{"compound": "TlIrIO6", "space_group": "P312", "method": "DFT-HSE06", "calculated least direct gap [eV]": 1.58}
{"compound": "Mg₂BiO₄", "space_group": "Fd-3m, #227", "method": "DFT-HSE06", "calculated least direct gap [eV]": 1.29}
{"compound": "Pb₄CmF₁₁", "space_group": "R3m, #160", "method": "DFT-HSE06", "calculated least direct gap [eV]": 5.91, "calculated band gap with spin-orbit coupling [eV]": 4.66}
{"compound": "BaEr4Si5O17", "space_group": "P21/m", "method": "DFT-HSE06", "remark": "4f levels left out", "calculated least direct gap [eV]": 6.67}
{"compound": "alpha-germanium monosulfide", "experiment": "smallest direct gap = 1.7 eV (single crystal, 20 K, photoreflectance)", "method": "SCAN", "calculated least direct gap [eV]": 1.32}
{"compound": "ScBi₃S₆", "space_group": "Ia-3, #206", "method": "DFT-HSE06", "calculated least direct gap [eV]": 2.60}
{"compound": "RbNa2Au3P2", "space_group": "R-3m", "method": "DFT-HSE06", "calculated least direct gap [eV]": 1.08, "calculated band gap with spin-orbit coupling [eV]": 0.69, "calculated least direct gap with spin-orbit coupling [eV]": 0.83}
{"compound": "PaLaSi₂O₈", "space_group": "I-4m2, #119", "method": "DFT-HSE06", "calculated least direct gap [eV]": 4.57, "calculated band gap with spin-orbit coupling [eV]": 4.35, "calculated least direct gap with spin-orbit coupling [eV]": 4.36}
{"compound": "Hf₂N₂Se", "space_group": "Immm, #71", "method": "DFT-HSE06", "calculated least direct gap [eV]": 2.94, "calculated band gap with spin-orbit coupling [eV]": 2.92, "calculated least direct gap with spin-orbit coupling [eV]": 2.92}
{"compound": "InCa₂PN₄", "space_group": "Pmn2₁, #31", "method": "DFT-HSE06", "calculated least direct gap [eV]": 2.17, "calculated band gap with spin-orbit coupling [eV]": 2.18, "density [g/cm³]": 4.11, "energy above competing phases [meV/atom]": 165}
{"compound": "SnIrO4", "space_group": "Cmmm", "method": "DFT-HSE06", "calculated least direct gap [eV]": 1.08}
{"compound": "PbZnCs₂", "space_group": "Cmcm, #63", "method": "DFT-HSE06", "calculated least direct gap [eV]": 0.69, "calculated band gap with spin-orbit coupling [eV]": 0.66, "calculated least direct gap with spin-orbit coupling [eV]": 0.79}
{"compound": "C₁₂H₁₀Hg", "space_group": "P2₁/c, #14", "method": "DFT-HSE06", "calculated least direct gap [eV]": 4.86, "calculated band gap with spin-orbit coupling [eV]": 4.66, "calculated least direct gap with spin-orbit coupling [eV]": 4.82}
{"compound": "K₄GeP₄S₁₂", "space_group": "C2/c, #15", "method": "DFT-PBEsol", "calculated least direct gap [eV]": 2.11}
{"compound": "PuK₃P₂S₈", "space_group": "P2₁/c, #14", "method": "DFT-HSE06", "calculated least direct gap [eV]": 2.79}
{"compound": "Pt₃Ca₂O₈", "space_group": "R-3m, #166", "method": "GW (G₀W₀@r2SCAN)", "calculated least direct gap [eV]": 3.20, "quasiparticle weight at valence top": 0.75, "quasiparticle weight at conduction bottom": 0.77, "calculated band gap with spin-orbit coupling [eV]": 3.12, "calculated least direct gap with spin-orbit coupling [eV]": 3.25}
{"compound": "C₁₆H₈F₄I₂N₄", "space_group": "P-1, #2", "method": "r2SCAN+rVV10", "calculated least direct gap [eV]": 1.57, "calculated band gap with spin-orbit coupling [eV]": 1.50}
{"compound": "CH₂N₆O₂", "space_group": "P-1, #2", "method": "r2SCAN+rVV10", "calculated least direct gap [eV]": 3.54}
{"compound": "V₆Cr₇LaO₁₈", "space_group": "R3, #146", "method": "DFT-HSE06", "calculated least direct gap [eV]": 2.01, "density [g/cm³]": 5.55}
{"compound": "Na2Ca2(CO3)3", "space_group": "Amm2", "experiment": "optical gap = 6.05 eV (powder, UV cutoff edge in diffuse reflectance)", "method": "DFT-r2SCAN", "calculated least direct gap [eV]": 5.44}
{"compound": "TcSO₆F", "space_group": "P2₁/c, #14", "method": "r2SCAN+rVV10", "calculated least direct gap [eV]": 3.33}
{"compound": "iridarsenite (IrAs2)", "space_group": "P21/c", "system": "on the r2SCAN structure", "method": "B3LYP", "calculated least direct gap [eV]": 1.85}
{"compound": "aragonite-type lead carbonate", "experiment": "band gap = 4.4 eV", "method": "r2SCAN+D3", "calculated least direct gap [eV]": 3.84}
{"compound": "TlNaCsAs", "space_group": "Imm2, #44", "method": "DFT-HSE06", "calculated least direct gap [eV]": 0.58, "calculated band gap with spin-orbit coupling [eV]": 0.45, "calculated least direct gap with spin-orbit coupling [eV]": 0.57}
{"compound": "BeAgAsO₄", "space_group": "I-4, #82", "method": "DFT-HSE06", "calculated least direct gap [eV]": 4.18, "calculated band gap with spin-orbit coupling [eV]": 3.49}
{"compound": "Ag2ZnSiS4", "space_group": "Pc", "experiment": "band gap = 3.28 eV (monoclinic, direct)", "method": "DFT-HSE06", "calculated least direct gap [eV]": 3.07}
{"compound": "In₂Ca₂O₅", "space_group": "Ima2, #46", "method": "DFT-HSE06", "calculated least direct gap [eV]": 2.38}
{"compound": "Zn₂SeS", "space_group": "P3m1, #156", "method": "GW (G₀W₀@r2SCAN)", "calculated least direct gap [eV]": 3.05, "quasiparticle weight at valence top": 0.79, "quasiparticle weight at conduction bottom": 0.81, "calculated band gap with spin-orbit coupling [eV]": 2.94, "calculated least direct gap with spin-orbit coupling [eV]": 2.94}
{"compound": "Tl₂AsF₅", "space_group": "Cmcm, #63", "method": "DFT-HSE06", "calculated least direct gap [eV]": 4.71, "calculated band gap with spin-orbit coupling [eV]": 4.50, "calculated least direct gap with spin-orbit coupling [eV]": 4.50}
{"compound": "Ca₂Rb₃Cl₂F₅", "space_group": "I4/mmm, #139", "method": "DFT-r2SCAN", "calculated least direct gap [eV]": 6.20}
{"compound": "C₆H₆N₄O₃Pb", "space_group": "P-1, #2", "method": "r2SCAN+rVV10", "calculated least direct gap [eV]": 2.81, "calculated band gap with spin-orbit coupling [eV]": 2.72}
{"compound": "TcHg₂BaF₈", "space_group": "P-1, #2", "method": "DFT-r2SCAN", "calculated least direct gap [eV]": 2.62, "calculated band gap with spin-orbit coupling [eV]": 2.54}